Simulation summary

crystal & space group & case & functional & remark & result & expt. \\
\hline
Al$_3$Zn$_2$Sb$_3$Se$_2$ & C2 & - & a calculation of effective masses (r2SCAN on HSE06's structure, without spin-orbit coupling) & - & minimum eigenvalue of the hole effective-mass tensor 0.32 m₀; hole effective mass in the heaviest direction 5.75 m₀; VB1–VB2 splitting at the VBM 0.17 eV; smallest vertical gap to the next band up among states near the conduction band edge 1.69 eV; closest approach in energy of the top valence band to the next lower band around the VBM 0.11 eV; mean m* of the heavier charge carrier (r²SCAN) 0.64 m₀ & - \\
TaOsK$_2$O$_6$ & P4/mmm & - & DFT (r2SCAN) & - & formation energy -2.19 eV atom⁻¹ & - \\
strontium pyrotantalate & Cmc2$_1$ & - & DFT (r2SCAN) & - & volume 14.0 A^3/atom & volume 13.84 Å³/atom (diffraction) \\
GaBP$_2$ & P-4m2 & biaxial ε$_∥$ = -0.5%, (001) plane & B3PW91 & - & theoretical direct band gap 1.952 eV & - \\
Zn$_2$SSe & Cm & biaxial ε$_∥$ = -0.5%, (100) plane & DFT (PBEsol) & - & m$_e$* 0.13 m₀ & - \\
hexagonal titanium diboride & - & - & DFT (PBEsol) & - & mean density of states in a window of roughly ±0.2 eV centred on E$_F$ 0.124 states/eV per atom; directionally averaged bare plasma frequency 3.587 eV; ab-plane unscreened plasma frequency 3.693 eV; c-axis Drude plasma frequency 3.365 eV; direction-averaged resistivity scaling figure of merit (ρ$_{0λ}$) 22.95 10⁻¹⁶ Ω m²; (ρλ)_ab 21.08 10⁻¹⁶ Ω m² & - \\
Zn$_2$MnP$_2$ & P-3m1 & - & r2SCAN+rVV10 & - & formation energy -0.30 eV atom⁻¹ & - \\
cubic cesium lead bromide & - & - & DD-r2SCANH with spin-orbit coupling & - & DD-r²SCANH E$_g$(min. direct) − E$_g$(fundamental) 0.00 eV & - \\
Al$_3$Ti$_2$ & P4/m & - & the RPA on formation and cohesion (on PBEsol's orbitals) & - & RPA cohesive energy 4.09 eV atom⁻¹ & - \\
FeLiF$_4$ & P-42$_1$m & transition: Néel & r2SCAN+U fit to orders & - & MFA antiferromagnetic transition temperature T_N by energy-mapping analysis 206 K; Weiss constant from a fit to ordered spin states -217 K; spin-wave bandwidth (total-energy mapping method) 22 meV; spin-wave velocity v$_{sw}$ from exchange constants fitted to different magnetic orders 7.3 km/s & - \\
TlTeBrF6 & R3m & - & r2SCAN+rVV10 & - & formation energy -1.85 eV atom⁻¹ & - \\
PtLi & P-6m2 & (10-11) surface & DFT (r2SCAN) & - & E$_{surf}$ 1.41 J m-2 & - \\
CsBiBr4 & P4/nbm & - & r2SCAN, of the electrons alone & - & double refraction 0.462; optical index n 2.220 & - \\
NbTa$_2$TiS$_2$ & P4mm & - & r2SCAN+rVV10 & - & formation energy -0.92 eV atom⁻¹ & - \\
AuAg$_2$KO$_2$ & Ibam & - & DFT (r2SCAN) & - & volume 17.9 A^3/atom & - \\
Mn$_3$CoTlO$_8$ & R3m & - & r2SCAN+rVV10 & the magnetic order is undecided & maximum local magnetic moment 2.52 μ_B; energy by which FM order is favored over the best competing order 0.0 meV per magnetic atom & - \\
RuNa$_2$O$_3$ & C2/m & - & r2SCAN+rVV10 & - & formation energy -1.56 eV atom⁻¹ & - \\
ReNbTi$_2$ & F-43m & - & DFT (r2SCAN) & - & volume 16.4 A^3/atom & - \\
Rh$_3$RuFe$_4$ & Cmmm & - & DFT (r2SCAN) & - & volume 13.4 A^3/atom & - \\
Pt$_4$BaCs & F-43m & (111) surface & DFT (PBE) & - & E$_{surf}$ 0.56 J m-2 & - \\
RuCrGdB$_6$ & Imm2 & - & DFT (r2SCAN) & - & formation energy -0.48 eV atom⁻¹ & - \\
As4TeSe5 & P1 & - & DFT (r2SCAN) & - & magnetization M 0.00 μB per atom & - \\
ScAuGa & P63mc & - & DFT (PBEsol) & - & lowest zone-centre optic mode frequency (negative when imaginary) 56.45 cm-1 & - \\
LiGe2N3 & Cmc21 & - & PBEsol, averaged at 300 K & - & average hole effective mass 2.24 m₀ & - \\